Calculated properties

We ran r²SCAN, harmonic on TiNi8Ga3 (space group Pm) and found that its r2SCAN vibrational entropy at 298 K is 353 J/(mol K), its highest Γ-point phonon frequency without LO-TO splitting (r2SCAN) is 284 cm⁻¹, its softest unstable phonon frequency calculated with the r2SCAN functional (negative, or 0 if there is none) is 0 cm⁻¹, its lowest zone-centre optical mode frequency calculated with r2SCAN (negative if imaginary) is 83 cm⁻¹, its mode-averaged phonon frequency ω_avg from the r2SCAN meta-GGA is 191 cm⁻¹ and its vibrational zero-point energy at the r²SCAN level is 35.4 meV per atom. We ran r2SCAN meta-GGA on LiMgAlF6 (space group P321) and found that its entropy of lattice vibrations at 50 K is 4.5 J/(mol K), its entropy of lattice vibrations at 100 K is 27.9 J/(mol K), its entropy of lattice vibrations at 200 K is 94.5 J/(mol K), its entropy of lattice vibrations at 298 K is 156.6 J/(mol K), its entropy of lattice vibrations at 600 K is 292.5 J/(mol K) and its entropy of lattice vibrations at 1000 K is 402.3 J/(mol K). When Hf2ZrCo9 (space group R-3m) is calculated with r2SCAN meta-GGA, the convex hull distance ΔE_hull is 43 meV per atom, the cohesive energy is 5.27 eV per atom, the density of states at the Fermi level is 1.01 per eV per atom, the band value of the electronic specific heat coefficient is 28.7 mJ/(mol K²), the mass per unit volume is 10.28 g/cm^3 and the formation energy with SOC is -0.194 eV per atom. We ran PBEsol+DMFT on TiAl8 (space group I4/mmm) and found that its electronic specific heat coefficient is 13.644 mJ/(mol K²). We ran r2SCAN meta-GGA on Ba2LaRh4Sb3 (space group P-4m2) and found that its convex hull distance ΔE_hull is 54 meV per atom, its cohesive energy is 4.59 eV per atom, its density of states at the Fermi level is 0.56 per eV per atom, its band value of the electronic specific heat coefficient is 13.1 mJ/(mol K²), its mass per unit volume is 8.19 g/cm^3 and its formation energy with SOC is -0.844 eV per atom. When a (100)-oriented surface of RhAg2F8 (space group C2/m) (9.6 Å film) is calculated with PBEsol+DMFT, the electronic specific heat coefficient is 42.78 mJ/(mol K²). When Cu3VTe2Se2 (space group Cmm2) is calculated with r2SCAN meta-GGA, the entropy of lattice vibrations at 50 K is 39.2 J/(mol K), the entropy of lattice vibrations at 100 K is 108.0 J/(mol K), the entropy of lattice vibrations at 200 K is 216.0 J/(mol K), the entropy of lattice vibrations at 298 K is 288.8 J/(mol K), the entropy of lattice vibrations at 600 K is 424.0 J/(mol K) and the entropy of lattice vibrations at 1000 K is 524.8 J/(mol K). We ran r2SCAN meta-GGA on Mg3RhCu2 (space group P4/mmm) and found that its convex hull distance ΔE_hull is 58 meV per atom, its cohesive energy is 3.28 eV per atom, its density of states at the Fermi level is 0.31 per eV per atom, its band value of the electronic specific heat coefficient is 4.44 mJ/(mol K²) and its mass per unit volume is 5.56 g/cm^3. We ran r2SCAN meta-GGA on Mg3Ni2Ga9 (space group Immm) and found that its convex hull distance ΔE_hull is 54 meV per atom, its cohesive energy is 3.05 eV per atom, its density of states at the Fermi level is 0.23 per eV per atom, its band value of the electronic specific heat coefficient is 7.6 mJ/(mol K²) and its mass per unit volume is 6.03 g/cm^3. When CaPt3As (space group I4mm) is calculated with r2SCAN meta-GGA, the convex hull distance ΔE_hull is 37 meV per atom, the cohesive energy is 5.18 eV per atom, the density of states at the Fermi level is 0.56 per eV per atom, the band value of the electronic specific heat coefficient is 6.55 mJ/(mol K²), the mass per unit volume is 12.64 g/cm^3 and the formation energy with SOC is -0.748 eV per atom. We ran r2SCAN meta-GGA on Ni2Pd2Pt (space group Immm) and found that its convex hull distance ΔE_hull is 28 meV per atom, its cohesive energy is 4.68 eV per atom, its density of states at the Fermi level is 1.07 per eV per atom, its band value of the electronic specific heat coefficient is 12.55 mJ/(mol K²), its mass per unit volume is 12.98 g/cm^3 and its formation energy with SOC is -0.036 eV per atom. We ran PBEsol+DMFT on V2InN (space group P63/mmc) and found that its electronic specific heat coefficient is 9.240 mJ/(mol K²). We ran r²SCAN+rVV10 on La4Sb2AsP (space group P2/m) and found that its convex hull distance ΔE_hull is 24 meV per atom, its cohesive energy is 5.29 eV per atom, its density of states at the Fermi level is 0.06 per eV per atom, its band value of the electronic specific heat coefficient is 1.12 mJ/(mol K²), its mass per unit volume is 5.96 g/cm^3 and its formation energy with SOC is -1.653 eV per atom. When Pd8Ge2S (space group C2/m) is calculated with r2SCAN meta-GGA, the convex hull distance ΔE_hull is 47 meV per atom, the cohesive energy is 4.32 eV per atom, the density of states at the Fermi level is 0.35 per eV per atom, the band value of the electronic specific heat coefficient is 9.0 mJ/(mol K²) and the mass per unit volume is 10.33 g/cm^3. When Ca5Pd2Ag (space group I4/mcm) is calculated with r2SCAN meta-GGA, the convex hull distance ΔE_hull is 0.0 meV per atom, the cohesive energy is 3.18 eV per atom, the density of states at the Fermi level is 0.63 per eV per atom, the band value of the electronic specific heat coefficient is 11.92 mJ/(mol K²) and the mass per unit volume is 3.94 g/cm^3. When CeGdPd2P2 (space group P-3m1) is calculated with r2SCAN meta-GGA, the convex hull distance ΔE_hull is 1 meV per atom, the cohesive energy is 5.19 eV per atom, the density of states at the Fermi level is 0.22 per eV per atom, the band value of the electronic specific heat coefficient is 3.12 mJ/(mol K²) and the mass per unit volume is 7.99 g/cm^3. We ran r2SCAN meta-GGA on V5W4Zn (space group P4/mmm) and found that its convex hull distance ΔE_hull is 34 meV per atom, its cohesive energy is 5.72 eV per atom, its density of states at the Fermi level is 0.72 per eV per atom, its band value of the electronic specific heat coefficient is 17.1 mJ/(mol K²), its mass per unit volume is 12.24 g/cm^3 and its formation energy with SOC is -0.043 eV per atom. When Ra2LuPoO6 (space group Fm-3m) is calculated with r2SCAN meta-GGA, the convex hull distance ΔE_hull is 0.0 meV per atom, the cohesive energy is 5.20 eV per atom, the density of states at the Fermi level is 0.28 per eV per atom, the band value of the electronic specific heat coefficient is 6.7 mJ/(mol K²), the mass per unit volume is 9.42 g/cm^3 and the formation energy with SOC is -2.475 eV per atom. We ran r2SCAN meta-GGA on BaPdWO6 (space group P312) and found that its entropy of lattice vibrations at 50 K is 23.4 J/(mol K), its entropy of lattice vibrations at 100 K is 63.0 J/(mol K), its entropy of lattice vibrations at 200 K is 135.9 J/(mol K), its entropy of lattice vibrations at 298 K is 198.0 J/(mol K), its entropy of lattice vibrations at 600 K is 332.1 J/(mol K) and its entropy of lattice vibrations at 1000 K is 441.0 J/(mol K). When Al2CO (space group I-42d) is calculated with r2SCAN meta-GGA, the lowest Γ-point phonon frequency excluding acoustic modes (imaginary reported as negative) is 280.5 cm⁻¹, the isotropically averaged linear thermal expansion coefficient (TEC) at 300 K is 4.970 ppm/°C, the Grüneisen constant γ at 300 K is 1.023, the constant-pressure heat capacity (Cp) at 300 K is 65.88 J/(mol K) and the S(298.15 K) is 49.24 J/(mol K). We ran r²SCAN+rVV10 on Bi2MgTe4 (space group R-3m) and found that its heat capacity at constant volume (50 K) is 98.7 J/(mol K), its heat capacity at constant volume (100 K) is 146.3 J/(mol K), its heat capacity at constant volume (200 K) is 166.6 J/(mol K), its heat capacity at constant volume (298 K) is 170.8 J/(mol K), its heat capacity at constant volume (600 K) is 173.6 J/(mol K) and its heat capacity at constant volume (1000 K) is 174.3 J/(mol K). When Zn(O2)F2 (space group P2/c) is calculated with r²SCAN+rVV10, the heat capacity at constant volume (50 K) is 37.0 J/(mol K), the heat capacity at constant volume (100 K) is 65.5 J/(mol K), the heat capacity at constant volume (200 K) is 94.5 J/(mol K), the heat capacity at constant volume (298 K) is 105.5 J/(mol K), the heat capacity at constant volume (600 K) is 116.0 J/(mol K) and the heat capacity at constant volume (1000 K) is 120.5 J/(mol K). We ran PET-OMat, harmonic, on a structure that the potential relaxed and DFT didn't on NiW2O7 (space group P-1) and found that its upper edge divided by lower edge of the lowest-frequency gap in the phonon spectrum computed with a machine-learning force field (1 without a gap) is 1, its MLIP zero-point energy E_ZPE is 71.0 meV per atom and its vibrational contribution to the entropy at T = 298 K (ML potential) is 187 J/(mol K). We ran PBEsol+DMFT on NbV4Mn5 (space group P4/mmm) and found that its electronic specific heat coefficient is 11.08 mJ/(mol K²). We ran r2SCAN meta-GGA on Cu7In3 and found that its excess volume relative to the pure elements is -9.40 %, its formation energy relative to the pure elements is -36.6 kJ/mol, its reaction energy for formation from competing phases is -15.3 kJ/mol, its E-modulus is 123.800 GPa, its bulk elastic modulus is 117.7 GPa and its elastic shear modulus is 46.7 GPa. We ran r2SCAN meta-GGA on Ca3In2P4 (space group Pnnm) and found that its entropy of lattice vibrations at 50 K is 26.1 J/(mol K), its entropy of lattice vibrations at 100 K is 89.1 J/(mol K), its entropy of lattice vibrations at 200 K is 201.6 J/(mol K), its entropy of lattice vibrations at 298 K is 280.8 J/(mol K), its entropy of lattice vibrations at 600 K is 431.1 J/(mol K) and its entropy of lattice vibrations at 1000 K is 544.5 J/(mol K). When Co8C3N (space group C2/m) is calculated with PBEsol+DMFT, the electronic specific heat coefficient is 37.49 mJ/(mol K²). When PbFe(BO3)2 (space group R-3) is calculated with r²SCAN+U, the convex hull distance ΔE_hull is 54 meV per atom, the density of states at the Fermi level is 0.06 per eV per atom, the band value of the electronic specific heat coefficient is 1.4 mJ/(mol K²), the mass per unit volume is 5.88 g/cm^3 and the formation energy with SOC is -2.005 eV per atom. When Ag2TeO4 (space group C2/m) is calculated with r2SCAN meta-GGA, the heat capacity at constant volume (50 K) is 39.2 J/(mol K), the heat capacity at constant volume (100 K) is 73.5 J/(mol K), the heat capacity at constant volume (200 K) is 118.3 J/(mol K), the heat capacity at constant volume (298 K) is 141.4 J/(mol K), the heat capacity at constant volume (600 K) is 164.5 J/(mol K) and the heat capacity at constant volume (1000 K) is 170.8 J/(mol K). In the lab, Mg2TiO4 (P4122) shows a density of 3.52 g/cm³ (tetragonal). In the lab, Mg2TiO4 (Fd-3m) shows a heat capacity of 30.75 cal/(mol K) (298 K). In the lab, Mg2TiO4 (alloy, Fd-3m) shows a bulk modulus of 175 GPa (synchrotron XRD in diamond-anvil cell to 14.9 GPa). We ran r2SCAN meta-GGA on ordered inverse spinel Mg2TiO4 and found that its equilibrium volume at 300 K is 10.85 Å^3/atom, its density at 300 K is 3.51 g/cm^3, its bulk modulus K0 in the static approximation is 160 GPa, its bulk modulus B at 0 K is 155 GPa, its bulk modulus B at 300 K is 153 GPa and its Cp at 300 K is 129.5 J/(mol K). We ran r2SCAN meta-GGA on SrAg(SeO3)2 (space group C2/c) and found that its entropy of lattice vibrations at 50 K is 32 J/(mol K), its entropy of lattice vibrations at 100 K is 89 J/(mol K), its entropy of lattice vibrations at 200 K is 184 J/(mol K), its entropy of lattice vibrations at 298 K is 256 J/(mol K), its entropy of lattice vibrations at 600 K is 408 J/(mol K) and its entropy of lattice vibrations at 1000 K is 530 J/(mol K). When YCo2GeP (space group I4mm) is calculated with r2SCAN meta-GGA, the convex hull distance ΔE_hull is 0.0 meV per atom, the cohesive energy is 4.98 eV per atom, the density of states at the Fermi level is 0.43 per eV per atom, the band value of the electronic specific heat coefficient is 5.00 mJ/(mol K²) and the mass per unit volume is 7.00 g/cm^3.